First-principles data

When GaAs (F-43m) is measured, the band gap is 1.4 eV (300 K). LDA (VWN) gives cubic gallium arsenide (remark: doubtful: the gap is so narrow that the bands may be crossed or inverted) a computed minimum direct band gap of 0.141 eV.
PBE gives Gd2Pt17 (space group R-3m) a shear modulus G of 77 GPa and a Young's modulus (Y) of 205 GPa.
r²SCAN predicts that CoNi8In7 (space group Cm) has a ΔEf of -0.14 eV per atom.
GFN1-xTB (tight binding) gives white tin (tin) ((001) in-plane biaxial strain of +4.5%, no out-of-plane cell relaxation) a lowest optical phonon frequency at Γ (imaginary shown as negative) of -48.94 cm⁻¹.
r²SCAN gives Chevrel phase InMo6S8 an rms Fermi velocity of 2.03 10⁵ m/s and a maximum-to-minimum plasma frequency ratio of 1.36.
r²SCAN gives LaIr2Sn2 (space group P4/nmm) a mean atomic volume of 21.9 Å³ per atom.
As measured, ScBr3 (R-3) has a density of 3.91 g/cm³ (293 K) and a cohesive energy of 3.68 eV per atom (heats of formation). r²SCAN+rVV10 predicts that scandium bromide (space group C2/c) has a crystal density of 4.00 g/cm3 and a cohesive energy Ec of 4.07 eV per atom.
r²SCAN predicts that cesium cadmium triiodide (space group Pnma) has a crystal density of 4.90 g/cm3, a decomposition energy (negative if stable) of 42 meV atom⁻¹ and a cohesive energy Ec of 2.24 eV per atom.
PBEsol gives IrO2 (space group Pa-3) a ν (Hill average) of 0.297, a polycrystalline longitudinal sound velocity of 6.412 km s⁻¹, a polycrystalline transverse sound velocity of 3.443 km s⁻¹ and a ΘD (elastic) of 538.9 K.
r²SCAN predicts that TiTaGe2 (space group R-3m) has a lowest optical phonon frequency at Γ (imaginary shown as negative) of 138.0 cm⁻¹.
PBEsol predicts that the (110) surface of Fe2PtPd (space group Pmmm) (4.3 Å film) has a surface energy σ of 2.01 J/m².
anisotropic Eliashberg theory in PBEsol gives LaCd2 (space group P6/mmm) a superconducting transition temperature from anisotropic Eliashberg theory of 2.8 K.
PBEsol with the coupling to phonons gives Cu2PSe4 (space group I-42m) a γ of 28.53 mJ/(mol K²).
r²SCAN+U predicts that AgCrF5 (space group C2/c) has a mean atomic volume of 14.0 Å³ per atom.
r²SCAN+rVV10 predicts that Zr2NBr2 (space group P-3m1) (wavelength: 633, thickness: 10) has a lowest plasma energy Ep over electric-field directions of 0.55 eV, a first plasmon energy of 20.20 eV and a plasmonic quality factor −ε1/ε2 at 633 nm of 0.00.
Experiment gives MgGeO3 (R-3) at ambient pressure a volume of 9.67 Å³/atom (diffraction). LDA gives ilmenite-type magnesium metagermanate (space group R-3) (at 8 GPa) a mean atomic volume of 9.1 Å³ per atom.
r²SCAN gives MgNbAu2Sn2 (space group I-42d) a crystal density of 9.50 g/cm3, a decomposition energy (negative if stable) of 133 meV atom⁻¹ and a cohesive energy Ec of 3.78 eV per atom.
an optimally tuned hybrid (PBE-based, with a spin-orbit correction) predicts that PbIF (space group P4/nmm) has an excess of the minimum direct energy gap over Eg as predicted by the optimally tuned hybrid of 0.00 eV.
r²SCAN gives ErB2C2 (space group P4/mbm) (remark: 4f levels left out) a computed bandgap energy of 0.00 eV.
r²SCAN+rVV10 gives Ta2SiCS4 (space group P-3m1) a plasmonic quality factor −ε1/ε2 at 633 nm of 0.00 and a reflectance R at λ = 633 nm of 32 %.
Measurements on PbFCl (P4/nmm) find an optical gap of 4.59 eV (single crystal, transmission edge). HSE06@PBE predicts that matlockite PbFCl has a computed minimum direct band gap of 4.491 eV.
PBEsol gives D019 Fe3Ge a ΔEf of -0.13 eV per atom.
r²SCAN predicts that silver indium telluride (space group P4/mmm) has a net magnetization of 0.00 μB/atom.
r²SCAN+rVV10 predicts that PtSeS (space group P2/m) has a ΔEf of -0.44 eV per atom.